{"compound": "CmTaO₄", "space_group": "P2/c", "method": "r²SCAN", "largest atomic moment [μB]": 6.43, "magnetisation [T]": 0.00, "lead of parallel spins over the best other order [meV per magnetic atom]": -10}
{"compound": "MnCoS₂", "space_group": "Pmc2₁", "method": "HSE06", "calculated least direct gap [eV]": 2.58}
{"compound": "SrAu", "space_group": "Cmcm", "system": "no spin", "method": "PBE", "density [g/cm³]": 7.83, "cohesive energy [eV/atom]": 3.11, "states at Fermi level [per eV per atom]": 0.64}
{"compound": "LiNb2Se4", "space_group": "Pnnm", "method": "r2SCAN+D4", "formation energy [eV/atom]": -1.17}
{"compound": "IrAsSe", "space_group": "P2₁3", "method": "HSE06", "calculated least direct gap [eV]": 2.55, "calculated band gap with spin-orbit coupling [eV]": 2.05}
{"compound": "RaLiCl₃", "space_group": "P4/mbm", "method": "r²SCAN", "density [g/cm³]": 4.64, "cohesive energy [eV/atom]": 3.94}
{"compound": "boron nitride", "space_group": "Imm2", "method": "r²SCAN", "electronic permittivity": 3.36, "experimental value": "BN (F-43m): electronic permittivity 4.46"}
{"compound": "cubic perovskite cesium lead bromide", "method": "r²SCAN", "electronic permittivity by r2SCAN": 4.28}
{"compound": "Tl₅Ca₆F₂", "space_group": "I4/mmm", "method": "PBE", "formation energy [eV/atom]": -1.22}
{"compound": "WMoSe4", "space_group": "Pmmn", "method": "r2SCAN+D3(BJ)-ATM", "lowest optical phonon at the zone centre (negative if imaginary) [cm⁻¹]": 21.69}
{"compound": "C54 titanium disilicide", "system": "under an applied pressure of 12 GPa", "method": "PBEsol", "elastic Debye temperature [K]": 786.4, "experimental value": "TiSi2 (Fddd) at ambient pressure: Debye temperature 727 K (single crystal, from elastic constants, Hill average of Nakamura's measured single-crystal elastic constants)"}
{"compound": "CsCl-type SiOs", "method": "PET-MAD-S 1.6 (machine-learned potential)", "bulk modulus [GPa]": 258}
{"compound": "gallium arsenide", "method": "r2SCAN+rVV10", "calculated least direct gap [eV]": 1.03, "experimental value": "band gap 1.43 eV (sphalerite, at Γ)"}
{"compound": "MgBaSi₂O₆", "space_group": "I4/mmm", "system": "spin-paired calculation", "method": "r2SCAN+rVV10", "density [g/cm³]": 3.76, "cohesive energy [eV/atom]": 6.18}
{"compound": "CdNi₄Ce", "space_group": "F4̄3m", "method": "r²SCAN", "largest atomic moment [μB]": 0.06, "magnetisation [T]": 0.01, "size of the spin polarisation at Fermi level [%]": 8, "lead of parallel spins over the best other order [meV per magnetic atom]": 0.0}
{"compound": "ordered MnGeSeTe₀.₅S₀.₅", "space_group": "Pm", "method": "optB88-vdW", "remark": "not the ground state", "calculated band gap [eV]": 0.00}
{"compound": "Cu3BeI5", "space_group": "P1", "method": "a learned potential, harmonic, on a structure that the potential relaxed and DFT didn't", "lowest optical phonon at Γ (negative if imaginary) by a learned potential [cm⁻¹]": 32, "highest phonon at Γ without the LO shift by a learned potential [cm⁻¹]": 464, "lowest phonon among the waves that double the cell (negative if imaginary) by a learned potential [cm⁻¹]": 18, "most imaginary phonon (negative, or 0 if there is none) by a learned potential [cm⁻¹]": 0, "top of the phonon spectrum by a learned potential [cm⁻¹]": 471, "mean phonon frequency by a learned potential [cm⁻¹]": 135}
{"compound": "lithium calcium germanate", "space_group": "I4̄2m", "method": "r²SCAN", "density [g/cm³]": 3.66, "energy above competing phases [meV/atom]": -15, "cohesive energy [eV/atom]": 5.01}
{"compound": "TiBeNa₂O₄", "space_group": "Pc", "method": "r²SCAN", "volume [Å³/atom]": 11.9}
{"compound": "SnNbRh₂", "space_group": "I4/mmm", "method": "r²SCAN", "formation energy [eV/atom]": -0.50}
{"compound": "ordered InGe₀.₅Si₀.₅O₃", "space_group": "P312", "system": "temperature: 300, carriers: holes, doping: 19", "method": "AMSET in r2SCAN with spin-orbit coupling", "mobility of holes at 300 K by AMSET [cm²/(V s)]": 46, "Seebeck coefficient with 10¹⁹ holes per cm³ at 300 K by AMSET [μV/K]": 283, "peak power factor with holes at 300 K by AMSET [μW/(cm K²)]": 10.3}
{"compound": "LiSrSb", "space_group": "Pnma", "method": "r2SCAN+D3", "density [g/cm³]": 4.46, "energy above competing phases [meV/atom]": -94}
{"compound": "ZnCo2S4", "space_group": "Fd-3m", "system": "start: r²SCAN", "method": "GW (G₀W₀@r2SCAN)", "calculated band gap [eV]": 1.33}
{"compound": "Lu2HgTe4", "space_group": "P-3m1", "method": "r2SCAN+rVV10", "density [g/cm³]": 7.38, "energy above competing phases [meV/atom]": 87, "cohesive energy [eV/atom]": 3.91}
{"compound": "Sn2(BF4)Cl3", "space_group": "P31m", "method": "rev-vdW-DF2", "net magnetic moment [μB/atom]": 0.00}
{"compound": "rock-salt strontium sulfide", "method": "PBEsol", "volume [Å³/atom]": 26.6, "experimental value": "volume 27.26 Å³/atom (diffraction)"}
{"compound": "Al₂BN₃", "space_group": "P3m1", "method": "r²SCAN", "static dielectric constant": 11.1}
{"compound": "ThMn12-type titanium beryllide", "method": "r²SCAN", "spin polarisation of the current, negative for the minority spin [%]": 0.0, "lowest plasma frequency of any direction [eV]": 4.34, "highest plasma frequency of any direction [eV]": 6.49, "resistivity times mean free path [10⁻¹⁶ Ω m²]": 12.4, "product of resistivity and mean free path along the best axis [10⁻¹⁶ Ω m²]": 8.0, "resistivity times mean free path, along the worst axis [10⁻¹⁶ Ω m²]": 17.0}
{"compound": "alpha-calcium fluoride", "method": "PBE+D3(BJ)", "hole mass (harmonic mean over directions) [m_e]": 1.972}
{"compound": "aluminum arsenide", "method": "B3LYP", "calculated band gap [eV]": 2.91, "experimental value": "band gap 2.15 eV (300 K)"}
{"compound": "calcium titanate", "space_group": "R3c", "method": "PBEsol", "net magnetic moment [μB/atom]": 0.00}
{"compound": "ordered SnS₁.₅Se₀.₅", "space_group": "Pmn2₁", "system": "sheet, 1 ML", "method": "LDA", "cleavage energy [J/m2]": 0.29}